Compound	Space group	Functional	Phonon entropy S<sub>ph</sub>(50 K) [J/(mol K)]	Phonon entropy S<sub>ph</sub>(100 K) [J/(mol K)]	Phonon entropy S<sub>ph</sub>(200 K) [J/(mol K)]	Phonon entropy S<sub>ph</sub>(298 K) [J/(mol K)]	Phonon entropy S<sub>ph</sub>(600 K) [J/(mol K)]	Phonon entropy S<sub>ph</sub>(1000 K) [J/(mol K)]	experiment
rhombohedral boron monosulfide (BS)	-	r2SCAN+rVV10	0.6	3.6	13.6	24.2	50.8	74.2	-
strontium thiocyanate (Sr(SCN)2)	C2/c	DFT (r2SCAN)	23.1	66.5	133.7	182.0	281.4	361.2	-
Mn<sub>4</sub>RhS<sub>8</sub>	C2/m	DFT (r2SCAN)	21	87	230	339	554	716	-
CuSbS3	R-3	r2SCAN+rVV10	15.0	46.0	104.0	147.0	229.5	292.0	-
radium fluoride (RaF2)	Fm-3m	DFT (r2SCAN)	13.5	37.5	77.7	105.0	155.4	193.5	-
AgCa<sub>2</sub>Pd<sub>2</sub>	Immm	DFT (r2SCAN)	29.5	81.5	155.5	202.5	288.5	351.5	-
CuP2	P21/c	DFT (r2SCAN)	6.0	21.6	52.2	75.9	124.2	161.4	standard entropy = 81.6 J/(mol K) (298 K)
francisite-type BiCu<sub>3</sub>IO<sub>8</sub>Se<sub>2</sub>	-	r2SCAN+rVV10	46	129	270	380	609	792	-
α-O<sub>4</sub>TeV	-	r2SCAN+U+rVV10	9.6	31.2	77.4	117.0	204.6	276.6	-
BaPr2Sc2O7	P42/mnm	DFT (r2SCAN)	19	71	181	271	458	606	-
C<sub>12</sub>H<sub>12</sub>N<sub>2</sub>O<sub>6</sub>	P-1	r2SCAN+rVV10	45	118	240	342	618	906	-
RhSSn	P2<sub>1</sub>/c	DFT (r2SCAN)	6.3	25.2	60.9	87.0	136.8	174.6	-
AgBi<sub>4</sub>F<sub>13</sub>	I-4	DFT (r2SCAN)	68	185	396	549	846	1071	-
Au<sub>2</sub>BaGeSSe<sub>3</sub>	P1	r2SCAN+rVV10	73.6	154.4	267.2	340.8	476.8	577.6	-
Ga-1212 (Cu<sub>2</sub>GaO<sub>7</sub>Sr<sub>2</sub>Y)	-	DFT (r2SCAN)	21	79	202	300	503	663	-
yttrium disulfide (YS2)	P2<sub>1</sub>/c	DFT (r2SCAN)	6.0	24.3	60.0	86.1	135.9	173.4	-
Br<sub>6</sub>K<sub>4</sub>Mn	R-3c	r2SCAN+U+rVV10	91	224	396	502	692	832	-
IrO<sub>12</sub>Sr<sub>4</sub>Ti<sub>3</sub>	P4/m	DFT (r2SCAN)	26	110	286	432	740	984	-
Bi2MgTiO6	P1	DFT (r2SCAN)	28	73	159	230	382	504	-
La2O(CN2)2	C2/c	DFT (r2SCAN)	13.5	49.5	123.3	181.8	304.2	406.8	-
PrRhSn	P-62m	DFT (r2SCAN)	17.4	51.0	96.9	125.7	177.3	215.4	-
CaGeSiO5	C2/c	DFT (r2SCAN)	4.0	21.6	71.2	119.2	229.6	324.0	-
Ag<sub>3</sub>AsF<sub>12</sub>	P-1	DFT (r2SCAN)	67	162	323	446	698	894	-
rutile MnF2	P42/mnm	r2SCAN+U	6.0	21.9	54.3	79.2	127.8	165.3	standard entropy = 22.05 cal/(mol K) (rutile, 298 K)
Fe2AlB2	Cmmm	DFT (r2SCAN)	1.0	10.5	43.0	74.5	146.5	206.5	standard entropy = 92.9 J/(mol K) (polycrystal, 298 K, from heat capacity measured from 4.2 K)
GdO<sub>2</sub>Rb	R-3m	DFT (r2SCAN)	12.8	38.8	84.0	117.2	182.4	232.4	-
lead metavanadate (PbV2O6)	C2/m	r2SCAN+rVV10	22.5	63.0	137.7	198.9	330.3	438.3	-
Co5Ga3	Cmmm	DFT (r2SCAN)	11.2	59.2	157.6	228.0	362.4	462.4	-
CdRuY<sub>4</sub>	F-43m	DFT (r2SCAN)	41.4	110.4	202.8	260.4	363.6	439.8	-
lithium neodymium tetraphosphate (LiNdP4O12)	C2/c	DFT (r2SCAN)	20	70	182	281	513	718	-
Fe<sub>3</sub>O<sub>16</sub>P<sub>2</sub>	C2/m	r2SCAN+U	32	111	281	418	714	960	-
cobalt diphosphide (CoP2)	P2<sub>1</sub>/c	DFT (r2SCAN)	0.9	7.5	30.6	52.5	99.0	135.9	-